Q: What does r2SCAN meta-GGA give for SnInPt10 (No. 12)?
A: The volume is 15.9 A^3/atom.

Task: estimate the r2SCAN meta-GGA result for Ru3La5Ge2 (No. 199).
Answer: volume 24.2 A^3/atom

Task: estimate the HSE06 hybrid DFT result for InP (P42/mnm).
Answer: volume 27.1 A^3/atom
Experiment gives InP (F-43m) a volume of 25.27 Å³/atom (diffraction).

Q: What does PET-OMat-S (machine-learned potential) give for LiCsI2 (No. 129) (uniaxially strained by -1.5% along [001])?
A: The volume is 42.8 A^3/atom.

Task: estimate the r2SCAN meta-GGA result for Bi2(O2)F6 (P21/c).
Answer: volume 15.2 A^3/atom

Task: estimate the r2SCAN meta-GGA result for Mg14NiCu (Amm2).
Answer: volume 20.5 A^3/atom

Q: What does MS-PBEl give for InNi2Mg (No. 194)?
A: The volume is 15.1 A^3/atom.

Q: What does r2SCAN meta-GGA give for Ga3Er (No. 221)?
A: The volume is 18.6 A^3/atom.
Experiment gives it a volume of 18.67 Å³/atom (diffraction).

Q: What does r2SCAN+rVV10 give for InAlSe2S (P61)?
A: The volume is 25.1 A^3/atom.

Q: What does PET-OMat-S (machine-learned potential) give for TlKTeSe4 (No. 8)?
A: The volume is 31.2 A^3/atom.

Task: estimate the DFT (PBEsol) result for AlIn6As6Sb (No. 160).
Answer: volume 28.3 A^3/atom

Task: estimate the DFT (PBEsol) result for Ni2TaTiSi2 (No. 38).
Answer: volume 13.4 A^3/atom

Task: estimate the DFT (PBEsol) result for Ga7N2P5 (I-4m2) (+2.25% uniaxial strain along [001]).
Answer: volume 17.4 A^3/atom

Task: estimate the r2SCAN meta-GGA result for CsGeSb (No. 186).
Answer: volume 36.6 A^3/atom

Q: What does DFT (PBEsol) give for SnNi8As2 (No. 2)?
A: The volume is 12.0 A^3/atom.

Q: What does r2SCAN meta-GGA give for Rh7PtGa4 (P-1)?
A: The volume is 14.0 A^3/atom.

Q: What does r2SCAN meta-GGA give for ZnCd6Se7 (No. 160)?
A: The volume is 27.9 A^3/atom.

Task: estimate the r2SCAN+rVV10 result for U2LiCs3Te6 (No. 12).
Answer: volume 39.2 A^3/atom

Task: estimate the SevenNet-0 (machine-learned potential) result for PtRuMoTi (No. 40).
Answer: volume 15.4 A^3/atom

Q: What does r2SCAN+rVV10 give for Ti3Rb3P7S25 (No. 173)?
A: The volume is 26.0 A^3/atom.

Q: What does r2SCAN+rVV10 give for GaPb2LiCl6 (No. 146)?
A: The volume is 27.8 A^3/atom.

Task: estimate the r2SCAN meta-GGA result for Fr3IrF6 (C2/m).
Answer: volume 22.8 A^3/atom

Q: What does r2SCAN meta-GGA give for TiVRh2 (Amm2)?
A: The volume is 14.1 A^3/atom.

Q: What does r2SCAN meta-GGA give for PtIn4 (R-3m)?
A: The volume is 24.5 A^3/atom.

Task: estimate the r2SCAN meta-GGA result for Ga4IrRh3Ca2 (No. 115).
Answer: volume 18.1 A^3/atom

Q: What does r2SCAN meta-GGA give for ZnCuBa (No. 12)?
A: The volume is 25.1 A^3/atom.

Task: estimate the r2SCAN meta-GGA result for ScRuNiIn (F-43m).
Answer: volume 15.7 A^3/atom

Q: What does r2SCAN meta-GGA give for Zn3As2O6 (P21/c)?
A: The volume is 15.4 A^3/atom.
Experimentally, Zn3As2O6 (P21/c) has a volume of 15.22 Å³/atom (120 K, diffraction).

Task: estimate the r2SCAN meta-GGA result for CaSn2Se3 (P-3m1).
Answer: volume 27.4 A^3/atom

Task: estimate the MS1 result for CsC2O2 (No. 12) (uniaxially strained by -2.4% along [010]).
Answer: volume 19.9 A^3/atom

Task: estimate the r2SCAN+D3(BJ)-ATM result for C6H2B2Cl2O4 (P-1).
Answer: volume 12.9 A^3/atom
Measurements on it find a volume of 13.04 Å³/atom (100 K, diffraction).

Task: estimate the r2SCAN meta-GGA result for Al4GaN5 (No. 71) (pressure: 6 GPa).
Answer: volume 8.3 A^3/atom